rhombohedral MgNi3InSe2 (magnesium nickel indium selenide) [R-3m] / r2SCAN meta-GGA / ρ_calc 6.61 g/cm^3 / decomposition energy ΔEd (compound minus competing phases) 160 meV/atom / cohesive energy 3.76 eV per atom / DOS(EF) 0.27 per eV per atom
Li3As [Fm-3m] / DFT-LDA / atomic volume 13.3 Å³ per atom; vs expt.: Li3As (P63/mmc): volume 16.27 Å³/atom (diffraction)
Ca3Be2As2S2 [R-3m] / HSE06 hybrid DFT / calculated direct gap Eg^dir 2.79 eV
c-BAs, +1.6% biaxial strain in the (111) plane, other dimensions held / DFT (PBEsol) / average nearest-neighbor distance ⟨dNN⟩ 2.072 Å / d_min(As–first shell) 2.072 Å / longest As bond length in the first coordination shell 2.092 Å
CsPS3 [Cc] / r2SCAN+rVV10 / magnetic moment per atom 0.00 μB/atom
α-W / DFT (PBEsol) / electronic density of states near the Fermi level (within about 0.4 eV) 0.469 states/eV per atom / Hill-averaged shear modulus GH 158.2 GPa / modulus of elasticity (Hill average) 408.9 GPa / C11 551.4 GPa / C12 216.8 GPa / C44 152.3 GPa; vs expt.: shear modulus 161 GPa (approximate value), Young's modulus 400 GPa (bcc), C11 501 GPa (cubic, single crystal, 293 K), C12 204.6 GPa (bcc, 298 K), C44 160 GPa (bcc)
orthorhombic TaW2BP2 [Amm2] / DFT (PBE) / ΔHf -0.52 eV per atom
trigonal Tl2PbSe2 (thallium lead selenide) [P-3m1] / HSE06+D3 / magnetic moment per atom 0.00 μB/atom